r²SCAN predicts that ordered W0.25Mo0.75 (space group Cmmm) has a bulk modulus of 284 GPa.

r2SCAN with HSE06 band edges predicts that B vacancy in alpha-B (space group R-3m) (site 18h at 0.14 0.86 0.14) has a zero phonon line (electron capture at charge 0) of 1.48 eV, a relaxation energy (electron capture at charge 0) of 0.25 eV, a mean phonon energy (electron capture at charge 0) of 65 meV, a lower bound on the Huang Rhys factor (electron capture at charge 0) of 3.8, a classical barrier to nonradiative capture (electron capture at charge 0) of 1.55 eV and an emission peak if radiative (electron capture at charge 0) of 1.24 eV.

r²SCAN predicts that Ni2AuZn3 (space group P4/mmm) has an interband ε2 (0.5 eV) of 77, an interband ε2 (0.75 eV) of 34, an interband ε2 (1 eV) of 20, an interband ε2 (1.25 eV) of 17, an interband ε2 (1.5 eV) of 16 and an interband ε2 (2 eV) of 10.

r2SCAN+U gives BaFeInO4 (space group P21) a density of 6.59 g/cm³.

Boltzmann equation in r2SCAN predicts that Ag2Ga2TeS3 (space group C2) has a share of the lattice thermal conductivity that is tunnelling between modes at 300 K by the Boltzmann equation in r2SCAN of 19.17 %, a ratio of the best direction's lattice thermal conductivity to the worst's at 300 K by the Boltzmann equation in r2SCAN of 1.25, a lattice thermal conductivity in its worst direction at 300 K by the Boltzmann equation in r2SCAN of 0.56 W/(m K), a mean width of the phonons, as a share of their frequency, at 300 K by the Boltzmann equation in r2SCAN of 4.39 % and a mean lattice thermal conductivity in r2SCAN at 300 K of 0.632 W/(m K).

r2SCAN+U predicts that InMoO4 (space group C2/c) has a formation energy of -1.93 eV/atom.

r2SCAN+U predicts that SrCr2O7 (space group P42/nmc) has a volume of 14.9 Å³/atom. Experimentally, it has a volume of 14.85 Å³/atom (diffraction).

r²SCAN predicts that the Mg4Ag2In5 (001) surface (space group P2/m) (outermost layer MgIn, subsurface In) has a work function of 3.87 eV.

r2SCAN+U and HSE06 predicts that NiGaAlO4 (space group Imma) has a static dielectric constant of 9.1.

r2SCAN+SOC predicts that Rb2Au2ZrTe4 (space group C222) has a r2SCAN gap with the coupling of 1.43 eV.

GGA-PBEsol predicts that Ba3CaFeRuO9 (space group P3m1) (remark: doubtful) has a shear modulus (Hill average) of 68.93 GPa, a Young's modulus (Hill average) of 175.4 GPa, a Poisson's ratio (Hill average) of 0.273, a longitudinal speed of sound in a polycrystal of 5.901 km/s, a transverse speed of sound in a polycrystal of 3.299 km/s and an elastic Debye temperature of 463.1 K.

r2SCAN+U gives CuV2(NH3)2O6 (space group P2/c) an energy above hull of 67 meV/atom and a density of 2.82 g/cm³.

r2SCAN+rVV10 gives Mn2HfSe6 (space group C2/m) a nearest neighbours (Mn–Se) of 2.46 Å and a nearest neighbours (Hf–Se) of 2.65 Å.

r²SCAN predicts that Y2RuAuAl4 (space group Amm2) has a field gradient's asymmetry (Ru) of 0.37.

r2SCAN+SOC predicts that CaAu4Ag2 (space group I4/mmm) has a density of states within about 0.2 eV of the Fermi level of 0.322 states/eV per atom.

r²SCAN predicts that Pt2Sb (space group C2/m) has a volume of 18.4 Å³/atom.

r²SCAN predicts that Pd6Pt2Al (space group C2/m) has a states at the Fermi level of 1.18 per eV per atom.

HSE06+SOC gives p-type conduction in Cu6SnWS8 (space group F-43m) a highest power factor over relaxation time (300 K) of 17 ×10¹⁰ W/(m K² s), a highest power factor over relaxation time (600 K) of 46 ×10¹⁰ W/(m K² s) and a highest power factor over relaxation time (900 K) of 72 ×10¹⁰ W/(m K² s).

PBE0 gives the Zn-vacancy pair (ZnAl–VAl) in alpha-Al2O3 (remark: Zn_Al–v_Al(-4) may not be converged; Zn_Al–v_Al can rearrange into a lower defect) a transition level above valence band (-3/-4) of 3.00 eV.

r²SCAN gives the CoNi8 (110) surface (space group I4/mmm) (outermost layer 3 Ni, subsurface CoNi2) a moment within spheres of topmost atoms (Ni) of 0.85 μB and a moment within spheres of topmost atoms (Co) of 2.08 μB.

r2SCAN+D3(BJ)-ATM predicts that the Ti2NbPd8 (001) surface (space group C2/m) (18.0 Å thick film) has a surface energy of 2.16 J/m2.

r²SCAN predicts that Ca5Mg4 (space group I4/mmm) has a field gradient Vzz (Mg) of 0.21 ×10²¹ V/m², a field gradient's asymmetry (Mg) of 0.63, a quadrupole coupling size (Mg) of 1.02 MHz and a highest NQR line (Mg) of 0.288 MHz.

r2SCAN+rVV10 predicts that a-La0.48Hf0.44Zr0.08Ox (remark: a learned potential made the glass; this method failed its lab check; its conductivities tend to be low) has a Allen-Feldman thermal conductivity (100 K) of 0.412 W/(m K), a Allen-Feldman thermal conductivity (150 K) of 0.552 W/(m K), a Allen-Feldman thermal conductivity (200 K) of 0.651 W/(m K), a Allen-Feldman thermal conductivity (250 K) of 0.719 W/(m K), a Allen-Feldman thermal conductivity (400 K) of 0.820 W/(m K) and a Allen-Feldman thermal conductivity (500 K) of 0.850 W/(m K).

r²SCAN gives Sr4Nb3SbO14 (space group Cm) an electron effective mass of 1.62 m_e.

r²SCAN predicts that Li2ScUS4 (space group P2/m) has a site moments (Sc) of 0.12 μB and a site moments (U) of 2.36 μB.

r²SCAN predicts that ScRhCuZn (space group F-43m) has an interband ε2 (3 eV) of 13 and an interband ε2 (5 eV) of 10.

r2SCAN+rVV10 predicts that CeCu2Cl6 (space group R3) has an energy above hull of 84 meV/atom, a cohesive energy of 3.83 eV/atom and a density of 3.61 g/cm³.

r2SCAN+rVV10 with HSE06 band edges gives a missing Br atom (VBr) in FeOCl-type TiNBr (chemical potential limit: equilibrium with host decomposition phases) (remark: further charges may be stable) a formation energy with Fermi level at valence band top (charge +1) of -0.23 eV and a formation energy with Fermi level at valence band top (charge 0) of 1.36 eV.

r2SCAN+rVV10 predicts that Tl2MnGeSe4 (space group I-42m) has a band centre from the valence band top (filled shells, Ge 4s) of -9.58 eV, an electrons per atom (filled shells, Ge 4p) of 2.3, an electrons per atom (filled shells, Se 4p) of 4.6 and a band centre from the valence band top (filled shells, Se 4p) of -2.41 eV.

r2SCAN with HSE06 band edges gives a N substitutional on O (NO) in LiNbO2 (space group P63/mmc) (defect formation energy minimized over growth conditions) (remark: further charges may be stable) a formation energy with Fermi level at valence band top (charge -1) of 1.14 eV.

r²SCAN predicts that NiSi9 (space group P-3m1) has a formation energy of -0.03 eV/atom.

PET-OMat-S (machine-learned potential) predicts that the LuAuIn (10-10) surface (space group P-62m) (20.0 Å thick film) has a surface energy of 1.11 J/m2.